| Formula | Symmetry | Case | Functional | Remark | Result | lab value |
|---|---|---|---|---|---|---|
| SrCaAuZn | Amm2 | - | r2SCAN meta-GGA | - | volume 28.0 Å³ per atom | - |
| YIn6GaN8 | P3m1 | - | r2SCAN meta-GGA | - | volume 15.4 Å³ per atom | - |
| Ta2Pd8Ga | Immm | - | r2SCAN meta-GGA | - | resistivity times mean free path along worst axis 66.7 ×10⁻¹⁶ Ω m² | - |
| SrAu2Si | Cmcm | - | r2SCAN meta-GGA | - | bulk modulus 70 GPa | - |
| cubic ZnSe | - | - | G0W0 with the Wannier-Mott model (from r2SCAN) | with the binding by the Wannier-Mott model | calculated optical gap by G0W0 and the Bethe-Salpeter equation 2.72 eV; energy of the lowest direct exciton by G0W0 and the Bethe-Salpeter equation 2.72 eV | band gap = 2.8 eV (0 K) |
| LaScGe2O7 | C2 | - | optB88-vdW | - | hole mass (harmonic mean over directions) 1.862 m_e | - |
| Sr4Zr4O11 | Pm | - | r2SCAN meta-GGA | - | energy above hull 57 meV/atom; cohesive energy 6.63 eV/atom; density 5.32 g/cm³ | - |
| La5Si2Bi2 | Cmce | - | r2SCAN+rVV10 | - | field gradient Vzz (Si) 3.16 ×10²¹ V/m²; field gradient's asymmetry (Si) 0.11; field gradient Vzz (Bi) 12.0 ×10²¹ V/m²; field gradient's asymmetry (Bi) 0.16; quadrupole coupling size (Bi) 123 MHz; highest NQR line (Bi) 20.4 MHz | - |
| MoO3 | P-1 | - | r2SCAN meta-GGA | - | elastic constant (C11) 98.5 GPa; elastic constant (C12) 36.8 GPa; elastic constant (C13) 23.9 GPa; elastic constant (C22) 62.0 GPa; elastic constant (C23) 17.4 GPa; elastic constant (C33) 67.5 GPa | - |
| Ti6CBr12 | P-1 | - | HSE06 hybrid DFT | - | sizes of the largest moments within atomic spheres (Ti) 0.88 μB | - |
| PbCdOCl2 | P21/c | - | r2SCAN shifted to the HSE06 gap | - | onset of direct absorption at 1 per μm 4.62 eV; calculated onset above band gap 0.26 eV; onset of direct absorption at 10 per μm 4.78 eV; direct absorption at 589 nm 0.00 per μm; efficiency of an ideal solar cell 0.5 μm thick by direct absorption 0.0 % | - |
| cubic ZnS | - | - | a hybrid's calculation of manganese's light (HSE06 ΔSCF on r2SCAN+U's structure, scaled to measurement) | - | energy of Mn²⁺'s emission 2.13 eV | - |
| CoGa2S4 | I-4 | (001)-oriented surface, top layer half a layer of Ga, then 2 S | r2SCAN meta-GGA | - | filled surface states above valence top 0.38 eV; empty surface states below conduction bottom 0.38 eV; tensile surface stress averaged over directions 0.2 N/m | - |
| Ir4Cu3 | R3 | - | DFT (PBEsol) | - | volume 13.1 Å³ per atom | - |
| Mg2Rh2B | Immm | - | r2SCAN meta-GGA | - | calculated band gap 0.00 eV | - |
| Co2Rh | Pnma | double counting: fixed, bands: r2scan, kelvin: 600 | r2SCAN+DMFT at 600 K with a fixed double counting, paramagnetic | - | paramagnet's gap by DMFT 0.0 eV | - |
| a-GeAsTeSe (atomic ratio Ge:As:Te:Se = 10:5:40:45) | - | - | r2SCAN+rVV10 | a learned potential made the glass | harmonic heat capacity (500 K) 0.252 J/(g K); harmonic heat capacity (600 K) 0.253 J/(g K) | - |
| Ba2SrGa | Cmcm | - | r2SCAN+rVV10 | - | plasma frequency 1.85 eV; rms Fermi velocity 3.09 ×10⁵ m/s; resistivity times mean free path 47.5 ×10⁻¹⁶ Ω m²; lowest plasma frequency 0.74 eV; highest plasma frequency 2.88 eV; resistivity times mean free path along best axis 21.2 ×10⁻¹⁶ Ω m² | - |
| Sr2ZnSbN | P21/m | (001) surface, ending in Sr over Sb, from the bulk band edges | r2SCAN+rVV10 | - | surface electron affinity 1.89 eV | - |
| Ta2V3Sn | P63/mmc | - | r2SCAN meta-GGA | - | plasma frequency 2.80 eV; rms Fermi velocity 1.94 ×10⁵ m/s; resistivity times mean free path 13.5 ×10⁻¹⁶ Ω m²; lowest plasma frequency 2.69 eV; highest plasma frequency 3.00 eV; resistivity times mean free path along best axis 12.5 ×10⁻¹⁶ Ω m² | - |
| BaLaCuO4 | I4mm | - | r2SCAN and HSE06 | - | static dielectric constant 25.1 | - |
| CrFCl2 | Immm | (001) biaxial strain, ε = +2% | r2SCAN+rVV10 | - | net magnetic moment 0.75 μB per atom | - |
| BaYAuSe2S | Cmcm | - | r2SCAN and r2SCAN+rVV10 | has imaginary modes | electronic permittivity 7.15; refractive index 2.67; birefringence 0.161; reflectance below the gap 0.208; electronic polarisability 24.4 Å³ per formula unit; highest polar longitudinal frequency 261 cm-1 | - |
| TaWB2 | C2/m | (21-1) surface | r2SCAN meta-GGA | on (21−1), next to Ta, at a higher saddle than the lowest, with the bond at 1.23 Å | transition-state energy for splitting N2 in r2SCAN 0.49 eV | - |
| monolayer GeBi2Te4 stacked on monolayer GaS | - | - | r2SCAN+rVV10 with HSE06 band edges | this method failed a lab check: barrier for holes | hole barrier from the lower sheet into the upper -1.45 eV | - |
| NaRa4B3N6 | Im-3m | - | r2SCAN meta-GGA | - | formation energy -1.06 eV per atom | - |
| SrPt2AuO6 | Cmmm | - | r2SCAN meta-GGA | - | calculated band gap 0.00 eV | - |
| Ba2Cu2O3 | C2/m | (001) surface, ending in O over Ba, from the bulk band edges | HSE06 hybrid DFT | The ionisation energy lies outside the usual range, so it may be wrong | surface electron affinity -1.59 eV | - |
| Na5CoO4 | Pbca | - | r2SCAN+U | - | formation energy -1.47 eV per atom | - |
| SnGeSeTe | P4mm | at 4.5 GPa | DFT (PBEsol) | - | lowest optical phonon at the zone centre (negative if imaginary) 38.21 cm⁻¹ | - |
| K3MnH5 | I4/mcm | - | r2SCAN meta-GGA | - | distance to the next valence band of its spin 0.00 eV | - |
| LaAlN2 | P212121 | - | r2SCAN meta-GGA | - | density 5.77 g/cm³; cohesive energy 5.71 eV/atom | - |